{"formula": "Cu2MgCl4", "sg": "P-42m", "xc": "r²SCAN", "calculated band gap [eV]": 2.1}
{"formula": "Nb (niobium metal)", "sg": "Im-3m", "xc": "HISS", "calculated band gap [eV]": 0.0, "observed": "band gap 0 eV (a metal, no gap)"}
{"formula": "TiRu₂RhAl₂", "sg": "Cmmm", "xc": "BEEF-vdW", "calculated band gap [eV]": 0.0}
{"formula": "MoFeSi", "sg": "Pnma", "xc": "HSE", "calculated band gap [eV]": 0.0}
{"formula": "ScSe₂Br₂", "sg": "P-1", "xc": "HSE", "calculated band gap [eV]": 1.9}
{"formula": "Ag₇VF₁₂", "sg": "R-3", "xc": "HSE", "calculated band gap [eV]": 0.9}
{"formula": "CsNaI₂", "sg": "P4/nmm", "xc": "r2SCAN+D4", "calculated band gap [eV]": 4.2}
{"formula": "CBrN", "sg": "I4mm", "case": "at 4 GPa", "xc": "HSE06+D3", "calculated band gap [eV]": 5.4}
{"formula": "1T-zirconium(IV) sulfide", "case": "on the r2SCAN+rVV10 structure", "xc": "G0W0@HSE06", "calculated band gap [eV]": 2.1, "observed": "band gap 1.68 eV (1T)"}
{"formula": "Ca4YSbTe4", "sg": "I4/m", "xc": "r2SCAN+rVV10", "calculated band gap [eV]": 1.0}
{"formula": "TiTaMoRu", "sg": "F-43m", "xc": "r²SCAN", "calculated band gap [eV]": 0.0}
{"formula": "FePdSb4", "sg": "P21/c", "case": "(010) surface, 12.7 Å film", "xc": "r2SCAN+rVV10", "calculated band gap [eV]": 0.0}
{"formula": "ZnGa₂Al₄", "sg": "R-3m", "xc": "r²SCAN", "calculated band gap [eV]": 0.0}
{"formula": "Mg₂TeCl₂", "sg": "C2/m", "xc": "r2SCAN+D3(BJ)", "calculated band gap [eV]": 1.8}
{"formula": "Ag₂CdSiSSe₃", "sg": "Cm", "xc": "HSE", "calculated band gap [eV]": 1.5}
{"formula": "Ga2Al3BSb4As2", "sg": "Cm", "xc": "B3LYP", "calculated band gap [eV]": 1.2}
{"formula": "Sr₂FeRh₂", "sg": "C2/c", "xc": "HSE", "calculated band gap [eV]": 0.0}
{"formula": "MgRh3Ir2", "sg": "C2/m", "xc": "r²SCAN", "calculated band gap [eV]": 0.0}
{"formula": "Ni3In", "sg": "Pm-3m", "case": "+1.8% shear strain between [110] and [001]", "xc": "PBEsol+DMFT", "calculated band gap [eV]": 0.0, "observed": "unstrained Ni3In (P63/mmc): band gap 0 eV (a metal, no gap)"}
{"formula": "HfNbIr₆", "sg": "Fm-3m", "xc": "r²SCAN", "calculated band gap [eV]": 0.0}
{"formula": "Na₄(BrO₃)(ClO₃)₃", "sg": "R3", "xc": "HSE", "calculated band gap [eV]": 6.8}
{"formula": "CaCrO2I", "sg": "C2/m", "xc": "HSE", "calculated band gap [eV]": 3.5}
{"formula": "ZrWGe", "sg": "P-62m", "case": "on the lattice of TiWGe", "xc": "HSE03", "calculated band gap [eV]": 0.0}
{"formula": "Hf₄NbCN₄", "sg": "R3m", "xc": "BEEF-vdW", "calculated band gap [eV]": 0.0}
{"formula": "Ce2TiPdAs2O2", "sg": "P-4m2", "xc": "r²SCAN", "calculated band gap [eV]": 0.0}
{"formula": "Li2O", "sg": "P42/mnm", "case": "-3.6% biaxial strain in the (110) plane, other dimensions held", "xc": "PBE0", "calculated band gap [eV]": 5.8, "observed": "unstrained Li2O (Fm-3m): band gap 8.0 eV (single crystal)"}
{"formula": "ZnAu2SnS4", "sg": "C2/m", "xc": "r²SCAN", "calculated band gap [eV]": 0.5}
{"formula": "BaSn₂Br₆", "sg": "P-31m", "xc": "HSE", "calculated band gap [eV]": 3.4}
{"formula": "HoPSe₄", "sg": "P-1", "xc": "HSE", "remark": "4f levels left out", "calculated band gap [eV]": 2.0}
{"formula": "GaSc2In2N5", "sg": "C2/m", "xc": "GW (G0W0@r2SCAN)", "calculated band gap [eV]": 2.3}
{"formula": "AgIn₀.₈₇₅Ga₀.₁₂₅Se₂", "sg": "I-42d", "case": "random substitutional alloy", "xc": "HSE", "calculated band gap [eV]": 1.0}
{"formula": "MgTi₄N₂S", "sg": "P-6m2", "xc": "r²SCAN", "calculated band gap [eV]": 0.0}